{"formula": "CaSnO3", "sg": "Pnma", "xc": "vdW-DF-cx", "unit-cell edge length a [Å]": 5.698, "b lattice parameter [Å]": 7.899, "unit-cell parameter c [Å]": 5.513, "experiment": "a = 5.681, b = 7.906, c = 5.532 Å (diffraction, on the paper's own axes)"}
{"formula": "CaAg7Zn5", "sg": "Imm2, #44", "xc": "r2SCAN", "real permittivity ε′ at 633 nm": -21, "absorptive part ε2 of the complex permittivity for 633 nm light": 12}
{"formula": "KVCl3", "sg": "P63/mmc, #194", "xc": "WC", "remark": "not the ground state", "computed band gap Eg [eV]": 0.24}
{"formula": "Sr4AlBi4", "sg": "P42/nmc", "xc": "r2SCAN+rVV10", "Vzz at the Sr nucleus [×10²¹ V/m²]": -1.58, "η of the EFG at Sr": 0.57, "Sr quadrupolar coupling magnitude [MHz]": 11.6, "highest nuclear quadrupole resonance frequency of strontium [MHz]": 1.89, "Vzz at the Al nucleus [×10²¹ V/m²]": 0.25, "η of the EFG at Al": 0.00}
{"formula": "Ca2PdGa7", "sg": "P-4m2, #115", "xc": "r2SCAN+DMFT at 600 K with a fixed double counting", "minimum of the magnetic-ion character at the VBM and at the CBM (DMFT, 0 if gapless or if the gap is set by a wide band) [%]": 0.00}
{"formula": "Y2Ni2Zn", "sg": "Immm, #71", "xc": "r2SCAN", "σ_abs/V for a small spherical nanoparticle in water at λ = 400–700 nm [μm²/μm³]": 16, "σ_abs/V for a small spherical nanoparticle in water at λ = 700–1350 nm [μm²/μm³]": 5.6}
{"formula": "Ag2CdSiTe3Se", "sg": "Cm, #8", "xc": "r2SCAN+rVV10", "gravimetric heat capacity at constant volume (298 K) [J/g·K]": 0.233}
{"formula": "C24H16Cd2N18", "sg": "P-1, #2", "xc": "r2SCAN+rVV10", "H 1s orbital occupancy per atom": 0.7, "centroid of the occupied H 1s PDOS (E_VBM = 0) [eV]": -6.41}
{"formula": "HgAl2Te4", "sg": "I-4", "case": "at 300 K", "xc": "r2SCAN+rVV10", "third-order anharmonic force in classically sampled thermal configurations as a percent of the harmonic force": 20, "4ph percentage of the scattering rate of heat-carrying modes": 14, "Wigner coherence term as a percentage of total κL": 2}
{"formula": "Mg6ZrO8", "sg": "Fm-3m, #225", "case": "Dy replacing Zr", "xc": "r2SCAN with HSE06 band edges", "remark": "further charges may be stable; The perfect crystal gains by a distortion that a defect or a carrier set off in another calculation, so it is probably unstable at 0 K, and these numbers are for the undistorted form", "zero-phonon line for electron capture in charge state 0 [eV]": 4.43, "reorganisation energy λ for electron capture by a centre of charge 0 [eV]": 0.95, "⟨ħω⟩ (e⁻ capture, initial q = 0) [meV]": 62, "lower bound on the electron–phonon coupling strength (Huang–Rhys S) for electron capture at defect charge 0": 15.3, "classical activation energy for non-radiative electron capture by a centre of charge 0 [eV]": 3.16, "emission peak energy for radiative electron capture in charge state 0 [eV]": 3.47}
{"formula": "LaYRh2In4", "sg": "C2/m", "xc": "r2SCAN", "density of states within about 0.4 eV of the Fermi energy [states/eV per atom]": 0.469}
{"formula": "schafarzikite-type MgSb2O4", "case": "Mg-on-Sb antisite, under the most favorable growth conditions for the defect", "xc": "r2SCAN with HSE06 band edges", "remark": "further charges may be stable", "energy of formation for net charge 0 with the electron chemical potential at the VBM [eV]": 2.46, "energy of formation for net charge -1 with the electron chemical potential at the VBM [eV]": 3.64}